DFT results

r2SCAN predicts that VFeCo4Ga2 [P4/mmm] has a maximum local magnetic moment of 3.09 μB, a μ_0M of 0.00 T, an abs(P(E_F)) of 0.00 % and an E(lowest non-FM order) − E(FM) of -14 meV per magnetic atom.
r2SCAN predicts that MgCoNi [Amm2] has a maximum local magnetic moment of 1.86 μB, a μ_0M of 0.59 T, an abs(P(E_F)) of 42 % and an E(lowest non-FM order) − E(FM) of 20 meV per magnetic atom.
r2SCAN gives ZrNbMn3Zn [P-3m1] a maximum local magnetic moment of 3.30 μB, a μ_0M of 0.00 T, an abs(P(E_F)) of 0.00 % and an E(lowest non-FM order) − E(FM) of -113 meV per magnetic atom.
r2SCAN gives HfNbFe3Cu [R3m] a maximum local magnetic moment of 2.37 μB, a μ_0M of 0.00 T and an abs(P(E_F)) of 0.00 %.
r2SCAN predicts that NaF2 [I4/mmm] (remark: the magnetic order is undecided) has a maximum local magnetic moment of 0.49 μB, a μ_0M of 0.32 T and an E(lowest non-FM order) − E(FM) of 1 meV per magnetic atom.
r2SCAN gives Ta6Mo5Fe [Immm] (remark: the magnetic order is undecided) a maximum local magnetic moment of 1.64 μB, a μ_0M of 0.00 T, an abs(P(E_F)) of 0.00 % and an E(lowest non-FM order) − E(FM) of -4 meV per magnetic atom.
r2SCAN predicts that Fe13Zn3 [Amm2] has a maximum local magnetic moment of 2.87 μB, a μ_0M of 2.06 T, an abs(P(E_F)) of 50 % and an E(lowest non-FM order) − E(FM) of 87 meV per magnetic atom.
r2SCAN predicts that V3Fe5Zn2 [P4/mmm] (remark: the magnetic order is undecided) has a maximum local magnetic moment of 2.82 μB, a μ_0M of 0.61 T and an abs(P(E_F)) of 20 %.
r2SCAN gives MnIr [I41/amd] a maximum local magnetic moment of 3.48 μB, a μ_0M of 0.00 T, an abs(P(E_F)) of 0.00 % and an E(lowest non-FM order) − E(FM) of -273 meV per magnetic atom.
r2SCAN+rVV10 gives V2P3 [Cmcm] a maximum local magnetic moment of 0.83 μB, a μ_0M of 0.00 T, an abs(P(E_F)) of 0.00 % and an E(lowest non-FM order) − E(FM) of -16.8 meV per magnetic atom.
r2SCAN+U gives TiVO3 [R3c] a maximum local magnetic moment of 1.96 μB, a μ_0M of 0.00 T and an E(lowest non-FM order) − E(FM) of -57.9 meV per magnetic atom.
r2SCAN+U predicts that CuZnV2O6 [C2] (remark: the magnetic order is undecided) has a maximum local magnetic moment of 0.81 μB and a μ_0M of 0.11 T.
r2SCAN+rVV10 gives Be2MnTe3 [Imm2] a maximum local magnetic moment of 4.31 μB, a μ_0M of 0.00 T and an E(lowest non-FM order) − E(FM) of -63 meV per magnetic atom.
r2SCAN+U predicts that CaFeVO4 [P21/c] has a maximum local magnetic moment of 3.97 μB, a μ_0M of 0.00 T and an E(lowest non-FM order) − E(FM) of -60 meV per magnetic atom.
r2SCAN+U gives NaFeGa4O8 [Pm] a maximum local magnetic moment of 3.97 μB, a μ_0M of 0.00 T and an E(lowest non-FM order) − E(FM) of -148 meV per magnetic atom.
r2SCAN+U predicts that NiSn(BO3)2 [R-3] (remark: the magnetic order is undecided) has a maximum local magnetic moment of 1.74 μB, a μ_0M of 0.25 T and an E(lowest non-FM order) − E(FM) of 0.0 meV per magnetic atom.
r2SCAN gives NaTiHg [Pmm2] a maximum local magnetic moment of 0.78 μB, a μ_0M of 0.02 T and an abs(P(E_F)) of 4 %.
r2SCAN predicts that Mn4Cu3Ga [P4/mmm] has a maximum local magnetic moment of 3.80 μB, a μ_0M of 0.00 T, an abs(P(E_F)) of 0.00 % and an E(lowest non-FM order) − E(FM) of -32 meV per magnetic atom.
r2SCAN gives α-CoSn3 a maximum local magnetic moment of 1.04 μB, a μ_0M of 0.00 T, an abs(P(E_F)) of 0.00 % and an E(lowest non-FM order) − E(FM) of -33 meV per magnetic atom.
r2SCAN+U predicts that CuCoInO4 [R3m] has a maximum local magnetic moment of 2.51 μB, a μ_0M of 0.04 T, an abs(P(E_F)) of 50 % and an E(lowest non-FM order) − E(FM) of -37.6 meV per magnetic atom.
r2SCAN+U gives LiTl2MoF6 [Fm-3m] (remark: the magnetic order is undecided) a maximum local magnetic moment of 1.76 μB, a μ_0M of 0.24 T and an E(lowest non-FM order) − E(FM) of 0.0 meV per magnetic atom.
r2SCAN predicts that GdThAs2 [R-3m] (remark: the magnetic order is undecided) has a maximum local magnetic moment of 7.04 μB, a μ_0M of 0.00 T, an abs(P(E_F)) of 0.00 % and an E(lowest non-FM order) − E(FM) of -5 meV per magnetic atom.
r2SCAN gives CuMnS2 [R3m] (remark: the magnetic order is undecided) a maximum local magnetic moment of 3.91 μB, a μ_0M of 0.68 T, an abs(P(E_F)) of 99 % and an E(lowest non-FM order) − E(FM) of 1 meV per magnetic atom.
r2SCAN predicts that Bi16Sn15RuO56 [P-1] (remark: the magnetic order is undecided) has a maximum local magnetic moment of 1.16 μB and a μ_0M of 0.02 T.
PBEsol gives Ti5Co6Ni2Cu2In5 [I-4m2] (remark: the magnetic order is undecided) a maximum local magnetic moment of 0.88 μB, a μ_0M of 0.07 T, an abs(P(E_F)) of 3 % and an E(lowest non-FM order) − E(FM) of -4 meV per magnetic atom.
r2SCAN+rVV10 predicts that NbV2Se6 [P-31m] (remark: the magnetic order is undecided) has a maximum local magnetic moment of 1.49 μB, a μ_0M of 0.19 T and an abs(P(E_F)) of 81 %.
r2SCAN+U predicts that Sr3Co2O6 [C2/c] has a maximum local magnetic moment of 2.94 μB, a μ_0M of 0.00 T and an E(lowest non-FM order) − E(FM) of -1 meV per magnetic atom. Experimentally, Sr3Co2O6 (R-3c) has a saturation moment per atom of 0.4091 μB (powder, in a saturating field, SQUID magnetometry).
r2SCAN+rVV10 gives LaCr3As3 [P21/m] a maximum local magnetic moment of 3.44 μB, a μ_0M of 0.00 T, an abs(P(E_F)) of 0.00 % and an E(lowest non-FM order) − E(FM) of -105 meV per magnetic atom.
r2SCAN gives Fe2Co4GaSi [R-3m] a maximum local magnetic moment of 3.01 μB, a μ_0M of 1.44 T, an abs(P(E_F)) of 100 % and an E(lowest non-FM order) − E(FM) of 181 meV per magnetic atom.
r2SCAN+U gives LaCo2AlO5 [P1] a maximum local magnetic moment of 2.59 μB, a μ_0M of 0.10 T and an E(lowest non-FM order) − E(FM) of -48 meV per magnetic atom.
r2SCAN predicts that Ba2CuCoN2 [P21/c] has a maximum local magnetic moment of 1.44 μB, a μ_0M of 0.00 T and an E(lowest non-FM order) − E(FM) of -217 meV per magnetic atom.
r2SCAN predicts that TaV2C3 [P-3m1] has a maximum local magnetic moment of 0.41 μB, a μ_0M of 0.00 T, an abs(P(E_F)) of 0.00 % and an E(lowest non-FM order) − E(FM) of -7 meV per magnetic atom.